According to DFT-r2SCAN, Sc5PSe5 [C2/m] has an average volume per atom of 22 Å³ per atom.

According to r²SCAN+rVV10, C$_5$H$_7$I$_3$N$_2$ [P-1] has an average volume per atom of 16 Å³ per atom. Experimentally, it has a volume of 15.87 Å³/atom (100 K, diffraction).

According to DFT-r2SCAN, Cs$_2$AgAuTe$_2$ [P-6m2] (-1% [0001] uniaxial strain) has an average volume per atom of 37 Å³ per atom.

At the DFT-r2SCAN level, Sr3Mg3Sb4 [I-43d] shows an average volume per atom of 30 Å³ per atom.

At the DFT-r2SCAN level, BaCu4As2 [R-3m] shows an average volume per atom of 18 Å³ per atom. When it is measured, the volume is 18.09 Å³/atom (diffraction).

At the r²SCAN+rVV10 level, Ba$_2$Ca$_2$BiSbSe [I4mm] shows an average volume per atom of 37 Å³ per atom.

At the DFT-r2SCAN level, BaNiCu$_2$ [R3m] (-2% (0001) biaxial strain) shows an average volume per atom of 20 Å³ per atom.

At the r²SCAN+rVV10 level, LiBaAs [P-6m2] shows an average volume per atom of 27 Å³ per atom.

According to r²SCAN+rVV10, RbCuHfTe$_2$Se [Cmcm] has an average volume per atom of 28 Å³ per atom.

At the vdW-DF3-opt2 level, V3In [P63/mmc] shows an average volume per atom of 15 Å³ per atom.

At the DFT-r2SCAN level, Al4As2O9 [Pbam] shows an average volume per atom of 11 Å³ per atom.

At the r²SCAN+U level, GdCu$_2$O$_4$ [C2/c] shows an average volume per atom of 11 Å³ per atom.

At the DFT-r2SCAN level, Ir$_4$BeSi$_2$ [Pnma] shows an average volume per atom of 13 Å³ per atom.

At the DFT-r2SCAN level, BaPdScS$_3$ [Cmcm] shows an average volume per atom of 22 Å³ per atom.

At the r²SCAN+rVV10 level, Cs2InSe2I [I-4m2] shows an average volume per atom of 37 Å³ per atom.

At the r²SCANh level, MoO$_3$ [P-1] shows an average volume per atom of 13 Å³ per atom. Experimentally, MoO3 (Pnma) has a volume of 12.69 Å³/atom (diffraction).

According to MACE-MPA-0 (machine-learned potential), HfZrTiNi$_4$As$_3$P [Pm] has an average volume per atom of 15 Å³ per atom.

At the DFT-r2SCAN level, La$_2$Zr$_2$O$_7$ pyrochlore shows an average volume per atom of 14 Å³ per atom. Measurements on it find a volume of 14.35 Å³/atom (diffraction).

According to MACE-MPA-0+D3(BJ) (machine-learned potential), Cu2ZrS3 [P21/m] (remark: doubtful: this method may have relaxed the cell to another structure than the given one) has an average volume per atom of 18 Å³ per atom.

According to rev-vdW-DF2, Hf$_2$Pt$_3$S$_5$Se$_5$ [P3m1] has an average volume per atom of 21 Å³ per atom.

At the DFT-r2SCAN level, V$_3$Sn [Pm-3n] shows an average volume per atom of 16 Å³ per atom. As measured, V3Sn (Pm-3n) has a volume of 15.39 Å³/atom (diffraction).

According to DFT-r2SCAN, La$_3$CoNi [C2/m] has an average volume per atom of 26 Å³ per atom.

According to DFT-r2SCAN, YPd$_3$In$_2$ [P-3m1] has an average volume per atom of 19 Å³ per atom.

At the rev-vdW-DF2 level, WSe$_2$ [P-6m2] (at a pressure of 0.5 GPa) shows an average volume per atom of 21 Å³ per atom. When WSe2 (P63/mmc) at ambient pressure is measured, the volume is 20.15 Å³/atom (diffraction).